[r²SCAN] monoclinic Sr₃Pt₂Ge₄ in C2/m, #12: interband ε2 at 3 eV = 8.5, interband ε2 at 5 eV = 5.3
[r²SCAN] trigonal RhPtCu in P3m1, #156: ρλ product along the least favorable axis = 19.8 ×10⁻¹⁶ Ω m², charge-current spin polarization Pj = -6 %
[GGA-PBEsol] K2TaSnO6 in Fm-3m: a-axis lattice constant = 8.076 Å
[r²SCAN with HSE06 band edges] orthorhombic SrCaSi in Pnma, #62, native strontium interstitial, at the allowed chemical potentials that minimize its formation energy (remark: further charges may be stable): formation energy E_f of the defect with charge 0 for a Fermi level at the top of the valence band = 3.21 eV
[r²SCAN + spin-orbit coupling] tetragonal MgCd₂ZnSe₄ in I4̄, #82: intrinsic conductivity per unit relaxation time (σ/τ) at T = 900 K = 0.00018 ×10¹⁸ per Ω m s
[r²SCAN] orthorhombic Sc₇Ag₂Te₂ in Imm2, #44: Drude plasma frequency = 2.03 eV, rms band velocity at the Fermi level = 2.18 ×10⁵ m/s, product of resistivity and mean free path = 29.6 ×10⁻¹⁶ Ω m², smallest intraband plasma frequency = 0.91 eV, plasma frequency along the direction where it is highest = 3.24 eV, resistivity–mean free path product along the best axis = 12.5 ×10⁻¹⁶ Ω m²
[r²SCAN] tetragonal DyCo₂B₂ in I4/mmm, #139: absorption cross section per particle volume (C_abs/V) for a small sphere immersed in water, 400 to 700 nm = 20 μm²/μm³, absorption cross section per particle volume (C_abs/V) for a small sphere immersed in water, 700 to 1350 nm = 6.1 μm²/μm³
[r²SCAN+U] 4H-BaMnO₃ in P6₃/mmc, #194: largest sphere-integrated spin magnetic moment = 2.56 Bohr magnetons, energy by which the best altermagnetic configuration is favored over the best non-altermagnetic one = -49 meV per magnetic atom; vs experiment: BaMnO3 (P63cm): ordered moment 1.31 μB (for Mn, at 1.7 K, by neutron diffraction, on a powder)
[r²SCAN] layered antiperovskite Li₇O₂Br₃ in I4/mmm, #139: bulk modulus B = 39 GPa
[r²SCAN shifted to the HSE06 gap + spin-orbit coupling] monoclinic Pb₃Pa₂Se₈ in C2/m, #12: theoretical absorption onset relative to the band gap = 0.51 eV, photon energy at which the direct absorption coefficient reaches 10 μm⁻¹ = 2.38 eV, 589 nm absorption coefficient due to k-conserving transitions = 4.4 per μm, ideal solar conversion efficiency of a 0.5 micron thick PV cell without phonon-assisted absorption = 19.4 %
[r²SCAN+rVV10] orthorhombic Sn₃Bi₂ in Immm, #71: nearest-neighbour spacing d(Sn–Sn) = 3.12 Å, nearest-neighbour Sn–Bi distance = 3.23 Å
[HSE] monoclinic AlTi₃S₆ in C2/c, #15: theoretical direct band gap = 1.25 eV